How well do first-principles methods describe GdFeO3-type SrRuO3?

### Volume
| source | value | notes |
|---|---|---|
| PET-OMat-S (machine-learned potential) | 12.44 Å³/atom | calculated |
| DFT (r2SCAN) | 12.13 Å³/atom | calculated |
| DFT (PBE) | 12.42 Å³/atom | calculated |
| MACE-MPA-0 (machine-learned potential) | 12.54 Å³/atom | calculated |
| SevenNet-l3i5 (machine-learned potential) | 12.6 Å³/atom | calculated |
| hybrid DFT (HSE06) | 12.03 Å³/atom | calculated |
| DFT (PBEsol) | 11.86 Å³/atom | calculated |
| experiment | 12.08 Å³/atom | diffraction |

### Lattice thermal conductivity at 300 K
| source | value | notes |
|---|---|---|
| DFT (r2SCAN) | 4.5 W/(m K) | calculated |
| experiment | 5.97 W/(m K) | thermal conductivity, perovskite |